First-principles data

NOF (P21/m) was studied in HSE06, where its calculated energy band gap equals 4.75 eV.
Within r²SCAN+rVV10 with HSE06 band edges, I4/mmm Hf3Te2(001) on 4H SiC(11-20) (remark: this method failed a lab check: a barrier's change between two metals on one substrate) is found to have an Ec − EF at the interface of 1.97 eV and an EF − Ev at the interface of 1.17 eV.
ZnCuLa2 (P4/mmm) was studied in r2SCAN, where its L* value equals 81, its redness (a*) equals -2, its CIELAB b* equals 3 and its chroma C* equals 3.
LiKRb2Te2 (Ibam) was studied in r²SCAN+rVV10, where its nearest-neighbour bond length d(Li–Te) equals 2.95 Å, its nearest-neighbour bond length d(K–Te) equals 3.36 Å and its nearest-neighbour bond length d(Rb–Te) equals 3.60 Å.
W3Gd2O12 (C2/c) (600 K) was studied in r2SCAN, where its cubic anharmonic force as a percentage of the harmonic force at classical thermal displacements equals 19, its % of heat-carrying phonon scattering from 4ph processes equals 12 and its off-diagonal contribution to lattice thermal conductivity in percent equals 43.
Within HSE06, the (010) surface of Sm(IO3)3·2H2O (P-1) (ending in half a plane of O over half a plane of H, O, 2 H, half a plane of O and IO, from the bulk band edges) (remark: 4f levels left out) is found to have an E_vac − E_CBM of 3.60 eV.
Within r²SCAN+rVV10, Cs2Te (Pnma) is found to have an average QTAIM atomic volume of Cs of 41.5 Å3 and an average QTAIM atomic volume of Te of 62.8 Å3.
MoB2O6 (C2) was studied in r2SCAN, where its incompressibility equals 61 GPa.
SnCa6SiO2 (P4/mmm) (+2.4% biaxial (110) strain at constant perpendicular cell length) was studied in r2SCAN, where its E_strain equals 10.89 meV atom⁻¹ and its average in-plane stress (σxx + σyy)/2 (tensile > 0) equals 3.336 GPa.
InRb3Se3 (C2/m) was studied in r²SCAN+rVV10, where its average QTAIM atomic volume of Rb equals 30.3 Å3, its average QTAIM atomic volume of In equals 21.1 Å3 and its average QTAIM atomic volume of Se equals 46.3 Å3.
Au2Ni7 (P-31m) was studied in r2SCAN, where its calculated density equals 12.1 g/cc.
C on P's site in BaSi2P2 (P42mc) was studied in HSE06, where its acceptor level (0/-1) above Ev equals 0.19 eV and its acceptor level (0/-1) below Ec equals 1.15 eV.
AlZr2B6 (R-3m) was studied in LAK, where its mean atomic volume equals 9.9 A^3/atom.
Within r2SCAN, Cl substituting for S in CoAsS (Pmn21) (1 in 8) is found to have a substitutional energy of 1.11 eV.
Within r2SCAN, HgCd3Te4 (Amm2) is found to have a mean atomic volume of 35.3 A^3/atom.
Within r2SCAN, Ga7Ag2Ca3 (R-3m) is found to have an interband part of Im ε(ω) at a photon energy of 3 eV of 12 and an interband part of Im ε(ω) at a photon energy of 5 eV of 5.4.
InLa6Se5 (C2/m) was studied in r²SCAN+rVV10, where its mean atomic volume equals 29.4 A^3/atom.
Within DD-RSH-CAM, W on In's site in CuInW2O8 (C2/c) is found to have a triple donor level (+3/+2) above Ev of 0.47 eV, a triple donor level (+3/+2) below Ec of 2.05 eV, a double donor level (+2/+1) above Ev of 0.98 eV, a double donor level (+2/+1) below Ec of 1.53 eV, a donor level (+1/0) above Ev of 1.47 eV and a donor level (+1/0) below Ec of 1.04 eV.
BeAg2TiSe4 (I-42m) was studied in r²SCAN+D3(BJ), where its softest optical mode frequency at q = 0 (negative if unstable) equals 42.69 1/cm.
Within dielectric-dependent PBE0, amorphous Y0.7Ti0.3O1.2N0.3 on GaN (remark: a learned potential made the glass) is found to have a calculated band-gap energy of the gate insulator of 4.29 eV.
MoSbAs22Te12Se24 (Pm) was studied in r²SCAN+rVV10, where its calculated density equals 5.60 g/cc, its signed distance to the hull of all other phases (positive above) equals 23 meV atom⁻¹, its atomisation energy per atom equals 2.96 eV atom⁻¹ and its DOS at the Fermi level equals 0.00 per eV per atom.
Within r2SCAN, Ga6Mg2La (Immm) is found to have an incompressibility of 64 GPa.
Within SG4, zinc-blende AlAs (F-43m) (-1.5% biaxial strain in the (001) plane) is found to have a mean atomic volume of 22.4 A^3/atom. As measured, unstrained AlAs (F-43m) has a volume of 22.67 Å³/atom (diffraction).
Sn2CdZnP3As (P1) (+2% (001) biaxial strain) was studied in MACE-MPA-0 (machine-learned potential), where its softest optical mode frequency at q = 0 (negative if unstable) equals 60.40 1/cm.